Simulation summary

With r²SCAN, we obtain for orthorhombic YScCu10 (Pmmm, orthorhombic) a B0 of 128 GPa.
With r2SCAN+rVV10, we obtain for monoclinic Ba6SeS5 (C2/m, monoclinic) a me* (DOS) of 1.1 m_0, a 300 K effective density of conduction-band states NC of 2.8e+19 per cm³, an energy difference between the first and second conduction bands of 0.54 eV, an effective hole mass of 0.91 m_0, a valence-band density-of-states effective mass of 2.7 m_0 and an effective density of states in the valence band at 300 K of 1.1e+20 per cm³.
Calculations on CuSeO3 (P21/m) with r2SCAN+rVV10 yield a ΔHf of -0.8 eV atom⁻¹. Experimentally, CuSeO3 (phase not stated) has a formation enthalpy of -386.9 kJ/mol, or -0.80199 eV/atom (single crystal, 298.15 K, solution calorimetry).
Calculations on monoclinic Sr3Ag3In (C2/m, monoclinic) with r²SCAN yield a Sr-4d N(EF) per eV per Sr atom of 0.63, an Ag-4d N(EF) per eV per Ag atom of 0.039, an In-5s N(EF) per eV per In atom of 0.052 and an In-5p N(EF) per eV per In atom of 1.07.
Calculations on a Ga–S defect pair (Ga_Si–S_O) in alpha-quartz SiO2 (P3221, trigonal) with r²SCAN yield a charge-state transition level (2+/+) referenced to the VBM of 0.51 eV, a charge-state transition level (+/0) referenced to the VBM of 1.15 eV and a charge-state transition level (0/-) referenced to the VBM of 2.06 eV.
With r2SCAN shifted to the HSE06 gap, we obtain for monoclinic Ca2Ag3TaO6 (C2/m, monoclinic) a long-wavelength index of refraction of 2.13, a high-frequency dielectric constant ε∞ of 4.55, a refractive index n (λ = 589 nm) of 2.22, a long-wavelength birefringence of 0.014, a birefringence at 589 nm of 0.027 and an Abbe no. of 17.
Calculations on orthorhombic BaAg2BiF8 (Pmn21, orthorhombic) with HSE06 yield a calculated Eg (one spin channel) of 4.91 eV.
With r2SCAN+rVV10 with HSE06 band edges, we obtain for cubic SiC2N4 (100) with a tetragonal Ti5Se4 (110) overlayer (remark: this method failed a lab check: a barrier's change between two metals on one substrate) a Schottky barrier Φn of 2.35 eV and a Schottky barrier Φp of 3.21 eV.
With r²SCAN, we obtain for orthorhombic Y5As4S (Immm, orthorhombic) an Y-4d N(EF) per eV per Y atom of 0.30, an As-4s N(EF) per eV per As atom of 0.001, an As-4p N(EF) per eV per As atom of 0.061 and a S-3p N(EF) per eV per S atom of 0.033.
Calculations on cubic Ba2SmOsO6 (Fm-3m, cubic) with r²SCAN yield a calculated density of 7.76 g cm⁻³ and a formation energy with respect to competing phases of -75 meV per atom.
With PBEsol+DMFT, we obtain for Zr4TiO5 (C2/m) a largest long-lived d-shell local moment in the paramagnetic state of 0.116 μ_B, a maximum short-time (τ = 0) d-shell moment of 1.431 μ_B and a QP mass enhancement of 1.065.
Calculations on triclinic C22H32N4O4 (P-1, triclinic) with r2SCAN+rVV10 yield an average partial charge on carbon by Bader partitioning of 0.24 e, an average partial charge on hydrogen by Bader partitioning of 0.15 e, an average partial charge on oxygen by Bader partitioning of -1.26 e and an average partial charge on nitrogen by Bader partitioning of -1.25 e.
With r²SCAN, we obtain for monoclinic AgTi6S12 (C2/m, monoclinic) a ΔHf of -1.4 eV atom⁻¹.
With r²SCAN, we obtain for tetragonal SrPt2InSn (P4/nmm, tetragonal) a density of states at the Fermi level with spin-orbit coupling of 0.53 per eV per atom.
With r2SCAN+rVV10, we obtain for VS2 (P-6m2) a hydrostatic pressure coefficient of the energy gap of -78.1 meV/GPa, a calculated band gap volume deformation potential of 2.13 eV, a calculated direct-gap volume deformation potential aV of -0.83 eV, a log-log slope of magnetic moment versus volume of 0.35 and a bulk modulus under hydrostatic loading of 27.3 GPa.
With r²SCAN, we obtain for Sr2InGa3 (Fmmm) a width of the hyperbolic region of 0.00 eV and a mean interband ε″ (800–2500 nm) of 15.
Calculations on Ba2RhPdGa6 (R-3m) with r²SCAN yield a free-carrier plasma energy without interband screening of 2.49 eV, a lowest of the three principal unscreened plasma energies of 2.28 eV, an energy of the lowest plasmon mode of 11.69 eV, an opaque-surface solar absorptance α_sol of 42 %, a luminous transmittance of a 10 nm thick film of 21 % and a width of the hyperbolic region of 0.00 eV.
Calculations on R-3c Ga2O3(0001) on P-3m1 SrMg2As2(0001) with r2SCAN+rVV10 with HSE06 band edges yield a valence band offset ΔEv (positive if lower in SrMg2As2) of -3.65 eV and a conduction band offset ΔEc (positive if lower in SrMg2As2) of -0.872 eV.
With r²SCAN, we obtain for Ti4Ni2In5 (P2/m) a Ti-3d N(EF) per eV per Ti atom of 0.65, a Ni-3d N(EF) per eV per Ni atom of 0.31, an In-5s N(EF) per eV per In atom of 0.012 and an In-5p N(EF) per eV per In atom of 0.11.
Calculations on orthorhombic KIO2F2 (Pca21, orthorhombic) with r²SCAN yield an elastic constant C11 of 38.8 GPa, an elastic constant C12 of 19.1 GPa, an elastic constant C13 of 7.5 GPa, an elastic constant C22 of 34.2 GPa, an elastic constant C23 of 25.4 GPa and an elastic constant C33 of 36.7 GPa.
With HSE06, we obtain for β-Li3TaO4 (C2/c, monoclinic) (-3% uniaxial strain along [100], other dimensions held) a calculated minimum direct energy gap of 6.291 eV, an elastic strain energy of 4.520 meV per atom and a σ_uniaxial (tensile > 0) of -4.752 GPa. When unstrained Li3TaO4 (C2/c) is measured, the smallest direct gap is 4.85 eV (diffuse reflectance).
Calculations on monoclinic La8RuIn2 (C2/m, monoclinic) with r²SCAN yield a closest La–Ru contact distance of 2.69 Å, a La–La nearest-neighbor distance of 3.11 Å and a closest La–In contact distance of 3.41 Å.
Calculations on tetragonal Ca(AsF6)2 (P-4m2, tetragonal) with HSE06 yield a calculated Eg of 8.0 eV.
With r2SCAN with HSE06 band edges, we obtain for Al vacancy in alpha-Al2O3 (R-3c) (remark: further charges may be stable) a zero-phonon line (ZPL) for electron capture at q = -2 of 4.70 eV, a lattice reorganization energy λ (e⁻ capture, initial q = -2) of 1.46 eV, a mean phonon energy ħω for electron capture at q = -2 of 82 meV, a lower bound on the Huang–Rhys factor S for electron capture in charge state -2 of 17.7, a classical barrier height Eb for radiationless electron capture at defect charge -2 of 1.81 eV and a free-to-bound emission peak (radiative electron capture, initial q = -2) of 3.25 eV.